Simulation summary

Formula	Space group	System	Method	Theoretical smallest direct gap [eV]	measured
monoclinic Mg4InGaSb2N8	Pm, no. 6	-	optB88-vdW	1.282	-
rhombohedral Ga3PO7	R3m, no. 160	-	HSE06	5.390	-
double perovskite Ba2YNbO6	-	(110) face, 11.9 Å film	AM05	2.859	bulk Ba2YNbO6 (Fm-3m): band gap 3.8 eV (powder, diffuse reflectance)
tetragonal Sn2TiO4	P42/mbc, no. 135	+4.5% biaxial strain in the (001) plane	HSE06	2.250	unstrained Sn2TiO4 (P42/mbc): band gap 1.5 eV (powder, surface photovoltage spectroscopy)